Computed values

Li2MgSe4Sn (Pmn2_1) was studied in r2SCAN+rVV10, where its magnetization M equals 0.00 μB/atom. Within LDA+SOC, Ge4SSeTe2 (Pm) (remark: doubtful: it includes the strain energy of another functional's geometry) is found to have a formation energy per atom of -0.12 eV atom⁻¹. Experimentally, CuInS2 (I-42d) has a bulk modulus of 75 GPa. CuInS2 (P3m1) was studied in GGA-PBEsol, where its K_0 equals 85 GPa. Within GGA-PBE, BCsH4O4 (I-4) is found to have a theoretical minimum direct energy gap of 4.97 eV.